formula & space group & case & theory & result & lab value \\
\hline
spinel ZnGa2O4 & Fd-3m & temperature: 300, grain: 20 & Boltzmann equation in the hybrid HSE06 & mean lattice thermal conductivity at 300 K by the Boltzmann equation in HSE06 23.34 W/(m K); lattice thermal conductivity in its worst direction at 300 K by the Boltzmann equation in HSE06 23.34 W/(m K); ratio of the best direction's lattice thermal conductivity to the worst's at 300 K by the Boltzmann equation in HSE06 1.00; mean width of the phonons, as a share of their frequency, at 300 K by the Boltzmann equation in HSE06 1.60 %; share of the lattice thermal conductivity that is tunnelling between modes at 300 K by the Boltzmann equation in HSE06 3.00 %; mean lattice thermal conductivity in grains of 20 nm at 300 K by the Boltzmann equation in HSE06 5.29 W/(m K) & thermal conductivity = 22.9 W/(m K) (single crystal, 295 K, 2-omega method) \\
Zn$_{2}$HfTiN$_{4}$ & #7 & temperature: 300 & Boltzmann equation in the hybrid HSE06 & mean lattice thermal conductivity at 300 K by the Boltzmann equation in HSE06 19.86 W/(m K); lattice thermal conductivity in HSE06 at 300 K in the worst direction 19.2 W/(m K); ratio of the best direction's lattice thermal conductivity to the worst's at 300 K by the Boltzmann equation in HSE06 1.08; mean width of the phonons, as a share of their frequency, at 300 K by the Boltzmann equation in HSE06 1.25 %; share of the lattice thermal conductivity that is tunnelling between modes at 300 K by the Boltzmann equation in HSE06 0.84 % & - \\
Mg2ZnTe3 & Cmc21 & temperature: 300, grain: 20 & Boltzmann equation in the hybrid HSE06 & mean lattice thermal conductivity at 300 K by the Boltzmann equation in HSE06 9.58 W/(m K); lattice thermal conductivity in its worst direction at 300 K by the Boltzmann equation in HSE06 8.69 W/(m K); ratio of the best direction's lattice thermal conductivity to the worst's at 300 K by the Boltzmann equation in HSE06 1.23; mean width of the phonons, as a share of their frequency, at 300 K by the Boltzmann equation in HSE06 1.04 %; share of the lattice thermal conductivity that is tunnelling between modes at 300 K by the Boltzmann equation in HSE06 0.87 %; mean lattice thermal conductivity in HSE06 at 300 K in grains of 20 nm 1.92 W/(m K) & - \\
Bi$_{3}$ZnGe$_{3}$As$_{5}$O$_{24}$ & #143 & temperature: 300 & Boltzmann equation in the hybrid HSE06 & mean lattice thermal conductivity at 300 K by the Boltzmann equation in HSE06 4.75 W/(m K); lattice thermal conductivity in its worst direction at 300 K by the Boltzmann equation in HSE06 2.18 W/(m K); ratio of the best direction's lattice thermal conductivity to the worst's at 300 K by the Boltzmann equation in HSE06 2.78; mean width of the phonons, as a share of their frequency, at 300 K by the Boltzmann equation in HSE06 1.30 %; share of the lattice thermal conductivity that is tunnelling between modes at 300 K by the Boltzmann equation in HSE06 11.93 % & - \\
lanthanum dititanate & #4 & temperature: 300 & Boltzmann equation in the hybrid HSE06 & mean lattice thermal conductivity at 300 K by the Boltzmann equation in HSE06 1.78 W/(m K); lattice thermal conductivity in its worst direction at 300 K by the Boltzmann equation in HSE06 1.05 W/(m K); ratio of the best direction's lattice thermal conductivity to the worst's at 300 K by the Boltzmann equation in HSE06 2.18; mean width of the phonons, as a share of their frequency, in HSE06 at 300 K 3.6 %; share of the lattice thermal conductivity that is tunnelling between modes in HSE06 at 300 K 48 % & - \\
CdAu$_{2}$SnS$_{4}$ & #15 & temperature: 300 & Boltzmann equation in the hybrid HSE06 & mean lattice thermal conductivity at 300 K by the Boltzmann equation in HSE06 3.86 W/(m K); lattice thermal conductivity in its worst direction at 300 K by the Boltzmann equation in HSE06 2.45 W/(m K); ratio of the best direction's lattice thermal conductivity to the worst's at 300 K by the Boltzmann equation in HSE06 2.68; mean width of the phonons, as a share of their frequency, at 300 K by the Boltzmann equation in HSE06 2.73 %; share of the lattice thermal conductivity that is tunnelling between modes at 300 K by the Boltzmann equation in HSE06 4.82 % & - \\